Calculated properties

1. Sb(SeO₃)₂ (R3): r2SCAN+rVV10 computed E_gap 0.0 eV
2. ScAuCu (P4/mmm): DFT (r2SCAN) N(E) within ~0.4 eV of EF 0.334 states/eV per atom, largest normal-mode wavenumber at the simulation cell's Brillouin-zone center 264.5 cm^-1
3. HfZrAl₄ (F4̄3m): PBEsol+SOC plasma energy ħω_p 1.5 eV, square root of the mean-square Fermi velocity 0.27 ×10⁶ m/s, density of states at the Fermi level for both spins 0.22 per eV per atom, total e–ph coupling constant 0.08, transport e-ph coupling strength (λtr) 0.10, phonon energy at which the cumulative transport electron-phonon coupling reaches half its total 19 meV
4. Y₂FeRh₃(0001) (P6₃/mmc): DFT (r2SCAN) electron work function 2.8 eV
5. CrB-type nickel monoboride(110), spin polarisation off: RPBE γ_surf 1.6 J/m²
6. Mg4Pt2Ga3 (C2/m), (001) surface, 10.9 Å film: DFT (r2SCAN) average nearest-neighbor distance 2.614 Å, geometric slab thickness excluding atomic radii 9.424 Å, min. internuclear distance 2.550 Å
7. LaYCuSi₃ (Fmmm): DFT (r2SCAN) number of electrons in occupied 5d states per La atom 2.4, DOS-weighted average of E − EF over occupied La 5d states -2.43 eV, number of electrons in occupied 4f states per La atom 0.1, DOS-weighted average of E − EF over occupied La 4f states -2.29 eV, number of electrons in occupied 4d states per Y atom 2.1, DOS-weighted average of E − EF over occupied Y 4d states -2.39 eV
8. CaMgAu₅ (I4̄m2): PBEsol+SOC plasma frequency along the a axis 4.8 eV, ωp (E ∥ c) 4.2 eV
9. hcp Ru (P63/mmc), +1.5% uniaxial strain along [11-20]: OFR2 N(E) within ~0.2 eV of EF 0.810 states/eV per atom, mean carrier speed at the Fermi energy 6.445 10⁵ m/s, E(ε) − E(0) 4.530 meV per atom, tension-positive uniaxial stress 7.428 GPa
10. DyCoSi₂ (Cmcm): DFT (r2SCAN) bulk modulus K 135 GPa
11. LaZr9O20 (P1): DFT (r2SCAN) mean atoms-in-molecules (AIM) charge on La 2.17 e, mean atoms-in-molecules (AIM) charge on Zr 2.69 e, mean atoms-in-molecules (AIM) charge on O -1.32 e
12. Rb₂KZnBr₅ (I4/mcm): r2SCAN+rVV10 shortest Zn–Br bond length 2.39 Å, shortest Rb–Br bond length 3.35 Å, shortest K–Br bond length 3.69 Å
13. α-gadolinium: rVV10 c33 76.2 GPa, c44 20.1 GPa, c66 23.2 GPa; vs experiment: C33 = 71.2 GPa (single crystal), C44 = 20.8 GPa (single crystal)
14. Ni3Sn (Fm-3m), at 16 GPa: DFT (r2SCAN) lattice parameter a 5.728 Å, density 10.42 g/cm3, average nearest-neighbor distance 2.480 Å, distance from nickel to the closest atom in its first coordination shell 2.480 Å, d_max from Ni to its first coordination shell 2.480 Å, volume strain εV -7.032 %; vs experiment: Ni3Sn (Fm-3m) at ambient pressure: a = 5.98 Å (diffraction)
15. La2NiTiO6 (P21/c), at 300 K: r2SCAN+U lattice thermal conductivity κL 4.2 W m-1 K-1, lattice thermal conductivity without isotope scattering 4.2 W m-1 K-1, phonon thermal conductivity for a grain size of 100 nm 2.6 W m-1 K-1, lattice contribution to the thermal diffusivity 1.5 mm²/s, constant-volume volumetric heat capacity ρc_v 2.74 MJ/(m³ K), heat-capacity-weighted anharmonic linewidth (% of frequency) 2.9
16. Cu₃Fe₃Ga₂Te₈ (P4̄): DFT (r2SCAN) (remark: the magnetic order is undecided) magnetization M 0.0 μB/atom
17. Ti₈In(100) (I4/mmm), d_slab = 17.7 Å: DFT (PBEsol) γ_surf 2.3 J/m²
18. Sr2PdPt3Ge4 (P-4m2): DFT (r2SCAN) elastic stiffness constant C11 166 GPa, elastic stiffness constant C12 58.7 GPa, elastic stiffness constant C13 94.8 GPa, elastic stiffness constant C33 148 GPa, elastic stiffness constant C44 44.8 GPa, elastic stiffness constant C66 18.3 GPa
19. CuInGe2O6 (R3): MACE-MPA-0 (machine-learned potential) (remark: without LO-TO splitting) highest Γ-point phonon frequency 603 cm^-1
20. K2NaRhH6 (P-3m1): hybrid DFT (HSE06) computed E_gap 4.5 eV
21. SrCaMg₂Ni (P4/mmm): DFT (r2SCAN) real part of the dielectric function at 633 nm -3.3, ε2 at 633 nm 14
22. RbMoF₄ (P2₁/c): hybrid DFT (HSE06) computed E_gap 4.1 eV
23. Dy3O4Br (Cmcm): DFT (r2SCAN) formation enthalpy -3.7 eV per atom
24. Fe₃PdAs₄ (Pm): DFT (r2SCAN) PDOS(EF) of iron 3d orbitals per eV per atom of Fe 0.44, PDOS(EF) of palladium 4d orbitals per eV per atom of Pd 0.17, PDOS(EF) of arsenic 4s orbitals per eV per atom of As 0.038, PDOS(EF) of arsenic 4p orbitals per eV per atom of As 0.16